Simulation summary

rhombohedral PdGe in R-3m | PET-OMAD-S (machine-learned potential) | atomic volume: 17.0 Å³ per atom; vs experimental value: PdGe (Pnma): volume = 15.75 Å³/atom (diffraction)
Sc4HfCu5 in P4/mmm | DFT (r2SCAN) | m(Hf): 0.16 Bohr magnetons
LiBrO3 in P21 | hybrid DFT (HSE06) | calculated E_g: 6.44 eV
monoclinic CaAl2O4 in P2_1/m, +2.4% uniaxial strain along [100] | DFT (r2SCAN) | lowest q = 0 optical phonon frequency ν_opt (minus sign if imaginary): 146.8 cm^-1 | ⟨ε_∞⟩: 3.097 | mean long-wavelength refractive index: 1.760; vs experimental value: unstrained CaAl2O4 (P21/c): refractive index = 1.643 (at 589 nm, single value)
Y2Ga4Al3 in Cmce | DFT (r2SCAN) | width of the hyperbolic region: 0.00 eV | mean imaginary part of the interband dielectric function from 800 to 2500 nm: 56
MgCo3B2 in P6422 | DFT (r2SCAN) | average net Bader charge per Mg atom: 1.62 e | average net Bader charge per Co atom: -0.24 e | average net Bader charge per B atom: -0.46 e
monoclinic HfZrAl in Pm | PET-OMat-S (machine-learned potential) | atomic volume: 20.7 Å³ per atom
ZnS2 in Pa-3, (100) surface, ending in S over Zn, from the bulk band edges | hybrid DFT (HSE06) | surface electron affinity χ: 3.19 eV
tetragonal Ba2CaWO6 in I4/m | DFT-PBEsol | calculated min. direct gap: 2.932 eV; vs experimental value: band gap = 3.6 eV (powder, diffuse reflectance)
trigonal Al3AsSb2 in P3m1 | DFT (LDA) | lowest q = 0 optical phonon frequency ν_opt (minus sign if imaginary): 46.13 cm^-1
Zn2GeSiN4 in I-42m | DFT (r2SCAN) | phonon free energy at 50 K: 85 meV atom⁻¹ | phonon free energy at 100 K: 84 meV atom⁻¹ | phonon free energy at 200 K: 78 meV atom⁻¹ | phonon free energy at 298 K: 65 meV atom⁻¹ | phonon free energy at 600 K: -5 meV atom⁻¹ | phonon free energy at 1000 K: -150 meV atom⁻¹
orthorhombic GaAl2N3 in Imm2, at 3 GPa | DFT-PBEsol | lowest q = 0 optical phonon frequency ν_opt (minus sign if imaginary): 211.1 cm^-1 | Tr(κ_L)/3 at 300 K: 114.3 W/(m·K) | Tr(κ_L)/3 at 300 K with zero isotopic mass variance: 120.1 W/(m·K)
rhombohedral RbPt2Se3 in R-3m | r2SCAN with spin–orbit coupling (remark: The undoped crystal's own electrons and holes change the coefficient by 10 μV/K or more up to 10¹⁹ per cm³ at 900 K, and the second set's often at heavier doping and lower temperature too. Those values, of which some even have their sign reversed, hang on the gap, and on giving electrons and holes the same relaxation time. r2SCAN usually makes a gap too narrow. HSE06 gives these bands a gap of 1.53 eV) | S (undoped, 600 K): -593 uV/K | S (undoped, 900 K): -447 uV/K
monoclinic Ti4Au3Zn2 in C2/m | DFT (r2SCAN) | maximum spin moment within an atomic sphere: 0.72 Bohr magnetons
cubic Lu2Ir2O7 in Fd-3m | hybrid DFT (HSE06) | calculated E_g: 0.00 eV
monoclinic NaBrO2 in P2_1/c | hybrid DFT (HSE06) | calculated E_g: 3.64 eV
rhombohedral NiAuSe2 in R-3m | DFT (r2SCAN) | density of states at the Fermi level: 0.29 per eV per atom
Li2Al2Si3O10·2H2O in Fdd2 | DFT (r2SCAN) | root-mean-square displacement of Li along one axis at 0 K: 0.101 Å | root-mean-square displacement of Al along one axis at 0 K: 0.046 Å | root-mean-square displacement of H along one axis at 0 K: 0.156 Å | root-mean-square displacement of Si along one axis at 0 K: 0.043 Å | root-mean-square displacement of O along one axis at 0 K: 0.065 Å
tetragonal RhCu2Au in P4/mmm | DFT (r2SCAN) | bulk modulus B_0: 181 GPa
rhombohedral SbCrF6 in R-3 | DFT (r2SCAN) | lowest q = 0 optical phonon frequency ν_opt (minus sign if imaginary): 114.5 cm^-1
Li2MgNi3H9 in P-3m1, +1.5% biaxial strain in the (0001) plane | hybrid DFT (HSE06) | DOS within ~0.4 eV of E_F: 0.109 states/eV per atom
R-3c IrF3(01-12) on Pca21 ZrO2(100) | r2SCAN+rVV10 | work of separation: 2.37 J/m2 | closest atomic contact across the interface: 2.03 Å | interface dipole Δ: 1.04 eV
cubic YbB6 in Pm-3m | r2SCAN with spin–orbit coupling (remark: The undoped crystal's own electrons and holes change the coefficient by 10 μV/K or more up to 10²¹ per cm³ at 300 K, up to 10²¹ at 600 K and up to 10²¹ at 900 K, and the second set's often at heavier doping and lower temperature too. Those values, of which some even have their sign reversed, hang on the gap, and on giving electrons and holes the same relaxation time. r2SCAN usually makes a gap too narrow; The holes are so heavy that they may hop rather than move in bands, which the calculation assumes) | intrinsic thermopower at 300 K with a scattering rate proportional to the density of states: -192 uV/K | intrinsic thermopower at 600 K with a scattering rate proportional to the density of states: -131 uV/K | intrinsic thermopower at 900 K with a scattering rate proportional to the density of states: -104 uV/K
monoclinic Cu5Au6Ga in P2/m | DFT (r2SCAN) | electronic density of states N(E_F) with SO coupling: 0.29 per eV per atom
Cs4FeO3 in P-1, at 300 K | r2SCAN+U+rVV10 | κ_lat: 0.62 W/(m·K) | monoisotopic lattice thermal conductivity: 0.62 W/(m·K) | lattice contribution to the thermal conductivity with 100 nm grains: 0.56 W/(m·K) | thermal diffusivity α (lattice only): 0.42 mm²/s | isochoric volumetric heat capacity: 1.47 MJ/(m³ K) | heat-capacity-weighted anharmonic linewidth (% of frequency): 7.1
orthorhombic HfZr2Rh5 in Pbam | DFT (r2SCAN) | worst-axis resistivity scaling figure of merit ρ_0 × λ: 29.5 ×10⁻¹⁶ Ω m²
ScZrGa in I4mm | DFT (r2SCAN) | formation energy per atom: -0.43 eV atom⁻¹
orthorhombic Sn2SeTe in Pmn2_1, +0.8% uniaxial strain along [100] | hybrid DFT (HSE06) | calculated E_g: 0.82 eV
Ta3Al2C(100) on In2O3(100) | r2SCAN+rVV10 | closest atomic contact across the interface: 1.77 Å
L10 CoNi, started as P4/mmm | PBEsol+DMFT | long-time d-shell moment in the paramagnet (maximum over sites): 1.023 Bohr magnetons | largest equal-time local magnetic moment of any d shell: 1.670 Bohr magnetons | quasi-particle mass in units of the bare band mass: 2.441
B2 MnPd in Pm-3m | PBEsol+DMFT (remark: not the ground state) | long-time d-shell moment in the paramagnet (maximum over sites): 3.978 Bohr magnetons | largest equal-time local magnetic moment of any d shell: 4.054 Bohr magnetons
rhombohedral Ba2CaZn3F12 in R-3m | DFT (r2SCAN) | energy above the ground-state hull: 100 meV atom⁻¹ | cohesive energy per atom: 4.49 eV atom⁻¹ | ρ_calc: 4.78 g/cm^3